DFT-r2SCAN gives Ag4Au5Ga [P-1] a Bader volume averaged over Ag sites of 15.7 Å³, a Bader volume averaged over Au sites of 19.2 Å³ and a Bader volume averaged over Ga sites of 13.6 Å³.
r2SCAN+rVV10 with HSE06 band edges predicts that C2/m Ga2O3(100) on F-43m SiC(110) has an Ev(Ga2O3) - Ev(SiC) of -2.54 eV and an Ec(Ga2O3) - Ec(SiC) of -0.598 eV. Measurements on the interface of SiC with Ga2O3 (amorphous) find a valence band offset of 2.8 eV (SiC's edge is the higher, amorphous Ga2O3 with 6H-SiC, by PVD, XPS Kraut method) and a conduction band offset of 0.89 eV (SiC's edge is the higher, amorphous Ga2O3 with 6H-SiC, by PVD, XPS Kraut method).
DFT-r2SCAN gives Ca6Cu2Si7 [C2/m, #12] a DOS at the Fermi level of 0.29 per eV per atom.
DFT-r2SCAN predicts that TiVMn [Imma] has a d ln M/d ln V of 2.78 and a bulk modulus B of 109 GPa.
DFT-r2SCAN predicts that CdZn3O4 [R3m, #160] (same cell size and shape as MgZn3O4) has a theoretical band-gap energy of 0.53 eV. Experimentally, CdZn3O4 (alloy, P63mc) has a band gap of 2.46 eV (film, near-band-edge luminescence).
r2SCAN+rVV10 gives Na2CuSnBr6 [R3, #146] a total DOS at the Fermi energy calculated with SOC of 0.22 per eV per atom.
DFT-r2SCAN predicts that Ca6In2O [Fm-3m] has an unscreened plasma energy of the conduction electrons of 2.84 eV, a lowest volume plasmon energy Ep of 8.85 eV, a Q_LSP (−ε′/ε″) at 633 nm of 0.20, a solar absorptance of an opaque sample of 53 %, a light transmittance τv of a 10 nm layer of 34 % and a mean imaginary part of the interband dielectric function from 800 to 2500 nm of 7.5.
r2SCAN+rVV10 predicts that Pd2Ge(10-10) [P-62m] with a W(110) [Im-3m] overlayer has a work of separation of 4.14 J m⁻², a minimum interfacial distance of 2.58 Å and a contact potential difference Φ(W) − Φ(Pd2Ge) of 0.32 eV.
r2SCAN+U and HSE06 predicts that ZnFeAlO4 [Imma, #74] has a centre of the most intense infrared absorption band of 350 cm-1, an intensity of the strongest IR band of 1117 km/mol, a total integrated IR intensity of 5188 km/mol and a highest polar LO phonon frequency of 738 cm-1.
DFT-r2SCAN gives WMo2Ru5 [Fmm2, #42] a total DOS at the Fermi energy calculated with SOC of 0.71 per eV per atom.
DFT-HSE06 predicts that Ce2SnO2 [I4/mmm] has a theoretical band-gap energy of 0.00 eV.
DFT-r2SCAN predicts that Cm2SnS5 [Pbam] has a minimum tin–sulfur bond distance d_min of 2.57 Å and a dNN(Cm–S) of 2.78 Å.
DFT-PBEsol predicts that tetragonal barium titanium oxide [P4mm, #99] (strained +5.4% in shear between [100] and [001]) has a median optical transition energy E_med of 6.426 eV, an elastic strain energy of 11.71 meV/atom and a shear stress of 5.816 GPa.
DFT-HSE06 gives C4H8CdF4MoN2O4 [P3221, #154] a theoretical band-gap energy of 4.43 eV.
DD-r2SCANH gives hexagonal gadolinium(III) oxide (strained +2.25% in shear between [1-100] and [0001]) a highest spin moment of any atom of 6.936 μ_B.
r2SCAN shifted to the HSE06 gap predicts that tetralithium pyrophosphate [C2/c, #15] has a static refractive index n(0) of 1.52, an ε∞ of 2.31, an index of refraction at 589 nm of 1.53, a long-wavelength Δn of 0.010, a Δn at 589 nm of 0.010 and an Abbe number of 85.